Calculated properties

* Co3Th3Sb4 (I-43d, #220): r2SCAN+rVV10 largest atomic moment 1.05 μB, magnetisation 0.16 T, size of the spin polarisation at Fermi level 100 %, lead of parallel spins over the best other order 23 meV per magnetic atom
* Al2Ca3As4 (C2/c, #15), H at an interstitial site (H_{i}): the study of a defect (r2SCAN, against HSE06's band edges) formation energy of interstitial H⁺ at the valence-band top 1.07 eV
* ilmenite-type SnTiO3: r2SCAN+rVV10 volume 15.2 Å³ per atom
* Ca3ZnCr8O16 (P-4m2): r2SCAN+U largest atomic moment 2.47 μB, magnetisation 0.00 T, lead of parallel spins over the best other order -5 meV per magnetic atom
* FeBiS (P21/c, #14): r2SCAN meta-GGA largest atomic moment 2.68 μB, magnetisation 0.00 T, size of the spin polarisation at Fermi level 0.0 %, lead of parallel spins over the best other order -48 meV per magnetic atom
* half-Heusler lithium zinc phosphide: vdW-DF3-opt2 density 3.69 g/cm³, energy above competing phases -129 meV/atom
* wurtzite mercury(II) telluride (P63mc, #186): DFT (PBEsol) (remark: without LO-TO splitting) highest zone-center phonon frequency 136 cm⁻¹ [expt.: HgTe (zinc blende, F-43m): highest zone-centre phonon 116 cm⁻¹ (film, 1.5 K, resonant Raman scattering)]
* nickeline (nickel monoarsenide), -1% biaxial strain in the (11-20) plane: r2SCAN meta-GGA density of states within about 0.2 eV of the Fermi level 0.483 states/eV per atom, mean Fermi velocity 6.279 10⁵ m/s, Drude plasma energy (mean over directions) 6.734 eV, resistivity times mean free path, ρλ (mean over directions) 8.424 10⁻¹⁶ Ω m²
* Y2MnCo3 (R-3m): r2SCAN meta-GGA largest atomic moment 3.35 μB, magnetisation 0.76 T, size of the spin polarisation at Fermi level 51 %, lead of parallel spins over the best other order 74 meV per magnetic atom
* sodium lanthanum disulfide (NaLaS2) (R-3m, #166): r2SCAN+rVV10 density 3.74 g/cm³, energy above competing phases -43 meV/atom, cohesive energy 5.01 eV/atom
* Ga3AsSb2 (Cmc21, #36): DFT (PBEsol) lattice constant a 4.209 Å, lattice constant b 21.79 Å, lattice constant c 6.924 Å, density 5.519 g/cm³, mean distance to the nearest neighbour 2.519 Å, shortest distance between two atoms 2.449 Å
* CdY (Pm-3m, #221): BLYP density of states within about 0.2 eV of the Fermi level 1.211 states/eV per atom, mean Fermi velocity 2.920 10⁵ m/s
* Sn3Ge4Si3 (R3m, #160), +5.4% shear strain between [1-100] and [0001]: DFT (PBE) energy relative to the unstrained cell 8.053 meV/atom, shear stress 1.770 GPa
* CuLi2PO4 (I-42m, #121): r2SCANh theoretical band gap 2.82 eV
* sodium aluminum iodide (NaAlI4) (Pnma, #62): r2SCAN+rVV10 net magnetic moment 0.00 μB per atom
* Mg2SeS (R-3m, #166): a learned potential, quasi-harmonic to first order, on a structure that the potential relaxed and DFT didn't mean linear thermal expansion at 300 K by a learned potential 16.1 10⁻⁶/K, mean linear thermal expansion from 300 to 1000 K by a learned potential 17.1 10⁻⁶/K, mean Grüneisen parameter at 300 K by a learned potential 1.81, thermal pressure coefficient at 300 K by a learned potential 3.67 MPa/K, thermal expansion along a at 300 K by a learned potential 16.1 10⁻⁶/K, thermal expansion along b at 300 K by a learned potential 16.1 10⁻⁶/K
* In2SeS (R3m, #160), nanosheet, 2 layers: SevenNet-0+D3(BJ) (machine-learned potential) cleavage energy 0.31 J/m²
* Ni2GeSi (Pmm2, #25): DFT (PBEsol) bulk modulus 172 GPa
* Mn5K2Cl12 (P2/m, #10): r2SCAN+U+rVV10 density 2.42 g/cm³
* K4RbCsO3 (Ama2, #40): HSE06 hybrid DFT theoretical least direct gap 3.24 eV
* CrSeBr (F-43m): DFT (PBE) largest atomic moment 2.88 μB, magnetisation 0.00 T, lead of parallel spins over the best other order -4 meV per magnetic atom
* H2N–Si–Si–OCH3 dimers at −0.5% strain: Quantum ESPRESSO (PBE, equivalent core) O 1s shift -0.03 eV, Si 2p shift of the left atom 0.66 eV
* Ga2NiMg (Cmcm, #63): r2SCAN meta-GGA density 6.06 g/cm³, energy above competing phases -2 meV/atom, cohesive energy 3.35 eV/atom, states at Fermi level 0.33 per eV per atom
* 6H-carborundum, +3% uniaxial strain along [0001], other dimensions held: non-SCC DFTB (tight binding) energy relative to the unstrained cell 10.24 meV/atom, uniaxial stress, positive in tension 6.060 GPa
* NiSi3P4 (I-42m), +1% biaxial strain in the (001) plane: DFT (PBEsol) volume 17.4 Å³ per atom [expt.: unstrained NiSi3P4 (I-42m): volume 17.22 Å³/atom (diffraction)]
* epsilon1-tricopper germanide (Pmmn, #59), wavelength: 633, thickness: 10: DFT (PBE) chroma C* 2, share of sunlight that a flat surface absorbs 32 %, transmittance of daylight through a film 10 nm thick 18 %, width of the hyperbolic range of photon energy 0.00 eV, contrast of the reflectance between polarisations at 633 nm 2 points
* NiCaBN (P4/nmm, #129): r2SCAN meta-GGA volume 11.7 Å³ per atom
* RuTeSe (Pca21, #29): r2SCAN meta-GGA formation energy -0.44 eV per atom
* MnThSiN (P4/nmm, #129): r2SCAN+rVV10 net magnetic moment 0.00 μB per atom
* Sn2ZnNa (C2221, #20): r2SCAN meta-GGA density 5.18 g/cm³, energy above competing phases 61 meV/atom, cohesive energy 2.37 eV/atom, states at Fermi level 0.36 per eV per atom
* BiHg2Ba (Fm-3m, #225): r2SCAN+rVV10 share of sunlight that a flat surface absorbs 41 %, plasmonic quality −ε1/ε2 at 555 nm 0.09, reflectance at 555 nm 55 %, transmittance of daylight through a film 10 nm thick 21 %, contrast of the reflectance between polarisations at 555 nm 0 points, ratio of the second-greatest to the greatest of the three principal plasma energies 1
* FeCuSmBaO5 (P4mm, #99): r2SCAN+U (remark: 4f moments left out) net magnetic moment 0.00 μB per atom